{"formula": "Ga3P2Sb", "sg": "I-4m2", "case": "on the lattice of Ga3As2Sb", "xc": "LDA", "remark": "doubtful: the gap is so narrow that the bands may be crossed or inverted", "calculated band gap [eV]": 0.13, "lab value": "Ga3P2Sb (alloy, F-43m): band gap 1.65 eV (film)"}
{"formula": "zinc blende BeSe", "case": "uniaxial strain ∥ [110]: +1.2%", "xc": "SCAN", "calculated band gap [eV]": 3.03, "lab value": "unstrained BeSe (F-43m): band gap 4.0 eV"}
{"formula": "Cr4OS5", "sg": "C2, No. 5", "xc": "r²SCAN", "calculated band gap [eV]": 1.14}
{"formula": "TiRe2Al", "sg": "Fm-3m", "xc": "r²SCAN", "calculated band gap [eV]": 0.00}
{"formula": "As2BGa", "sg": "P-4m2, No. 115", "xc": "PBEsol", "calculated band gap [eV]": 0.32}
{"formula": "Y5PtTe4", "sg": "C2/m", "xc": "r2SCAN+rVV10", "calculated band gap [eV]": 0.00}
{"formula": "CdO7S2", "sg": "C2, No. 5", "xc": "r2SCANh", "calculated band gap [eV]": 5.91}
{"formula": "CaF8Zn3", "sg": "Pm-3m, No. 221", "xc": "PBE+D3(BJ)", "calculated band gap [eV]": 3.86}
{"formula": "BrCa2P", "sg": "R-3m, No. 166", "case": "in the Ca2PI lattice", "xc": "LDA", "calculated band gap [eV]": 1.69}
{"formula": "Cl2CsRb", "sg": "P4/mmm, No. 123", "case": "under biaxial strain of +2% in the (001) plane, other dimensions fixed", "xc": "RPBE", "calculated band gap [eV]": 4.93}
{"formula": "TiZrN2", "sg": "P-6m2", "xc": "PBEsol", "calculated band gap [eV]": 0.00}
{"formula": "ClCu", "sg": "Fm-3m, No. 225", "xc": "HSE06", "calculated band gap [eV]": 2.19, "lab value": "ClCu (zincblende, F-43m): band gap 3.4 eV"}
{"formula": "AlSb", "sg": "I-43d, No. 220", "xc": "HSE06", "calculated band gap [eV]": 1.40, "lab value": "AlSb (F-43m): band gap 1.6 eV"}
{"formula": "stishovite (O2Si)", "case": "ε = +2% along [100], all other strain components zero", "xc": "PBEsol", "calculated band gap [eV]": 5.22, "lab value": "unstrained O2Si (P42/mnm): optical gap 8.75 eV (single crystal, 290 K, optical absorption threshold)"}
{"formula": "MoSi6W2", "sg": "C222, No. 21", "xc": "HSE06", "calculated band gap [eV]": 0.36}
{"formula": "LaSO", "sg": "Cmce", "case": "-0.75% uniaxial strain along [100]", "xc": "PBE", "calculated band gap [eV]": 1.44, "lab value": "unstrained LaSO (Cmce): band gap 2.56 eV (powder, diffuse reflectance)"}
{"formula": "ClF4LaTl2", "sg": "P4/mmm, No. 123", "xc": "r2SCANh", "calculated band gap [eV]": 3.96}
{"formula": "Al3AsSb2", "sg": "P3m1, No. 156", "case": "uniaxial strain ∥ [0001]: +1.5%", "xc": "WC", "calculated band gap [eV]": 0.36}
{"formula": "AlGa2", "sg": "Fm-3m", "xc": "PBEsol", "calculated band gap [eV]": 0.00}
{"formula": "CsCuLaSe3", "sg": "Cmcm, No. 63", "case": "spin-restricted", "xc": "r2SCAN+rVV10", "calculated band gap [eV]": 0.00}
{"formula": "CsHgBr2Cl", "sg": "P4/mbm", "xc": "HSE06", "calculated band gap [eV]": 0.97}
{"formula": "PbTeS3", "sg": "Pnma", "xc": "HSE06", "calculated band gap [eV]": 0.96}
{"formula": "GeO8Zr3", "sg": "P-43m, No. 215", "xc": "HSE06", "calculated band gap [eV]": 5.70}
{"formula": "hcp Y", "sg": "P63/mmc, No. 194", "xc": "LDA (VWN)", "calculated band gap [eV]": 0.00, "lab value": "band gap 0 eV (α, a metal, no gap)"}